Calculations on F interstitial at the PtSi(001)/Si(001) interface (0.84×10¹⁴ per cm²) with r2SCAN (remark: another sort of site lies lower; an idealized interface; this method failed its lab check) yield an energy relative to the main interface site (as an interstitial, in the interior of Si) of 2.02 eV, an energy relative to the main interface site (as an interstitial, in the interface) of 0.00 eV, an energy relative to the main interface site (as an interstitial, in the interior of PtSi) of 2.81 eV and an energy relative to the main interface site (in place of Pt, in the interior of PtSi) of 1.65 eV.
With r2SCAN shifted to the HSE06 gap, we obtain for antiperovskite lithium oxybromide an onset of direct absorption at 10 per μm of 6.53 eV, a direct absorption at 589 nm of 0.00 per μm and an efficiency of an ideal solar cell 0.5 μm thick by direct absorption of 0.0 %.
Calculations on LiYMg2S4 (P2/m) with r2SCAN yield a mean Bader charge (Li) of 0.91 e, a mean Bader charge (Y) of 2.03 e, a mean Bader charge (Mg) of 1.71 e and a mean Bader charge (S) of -1.59 e.
With LDA+SOC, we obtain for a neutral Sc_Al center in AlSc2Y (P4/mmm) (32-atom cell) a density of states within about 0.4 eV of the Fermi level of 1.221 states/eV per atom.
Calculations on double perovskite MoMnBa2O6 with r2SCAN yield a bulk modulus of 134 GPa.
Calculations on calcite-type titanium borate with r2SCAN+rVV10 yield a theoretical least direct gap of 0.48 eV.
Calculations on the HfNi2Ga/Si(001) metal-semiconductor junction with r2SCAN with HSE06 band edges (remark: this method failed its lab check) yield an electron barrier of 0.43 eV and a hole barrier of 0.68 eV.
Calculations on a statistically disordered mixed crystal of Ga1.25In0.75O3 (R-3c) with HSE06 yield a theoretical band gap of 3.5 eV.
With r2SCAN, we obtain for IrMo2Nb3 (Cmmm) a nearest neighbours (Nb–Mo) of 2.74 Å and a nearest neighbours (Nb–Ir) of 2.78 Å.
With PBEsol, we obtain for Cr3Si-type PtNb3 (-1% biaxial strain in the (110) plane) a volume of 17 Å³ per atom. In the lab, unstrained PtNb3 (Pm-3n) shows a volume of 17.13 Å³/atom (diffraction).
Calculations on A15 V3Au (Pm-3n) with PBEsol yield a volume of 14 Å³ per atom. Measurements on V3Au (Pm-3m) find a volume of 15.57 Å³/atom (diffraction).
With HSE06, we obtain for Sn2Hg3Ag4Se9 (P1) a theoretical band gap of 1.0 eV.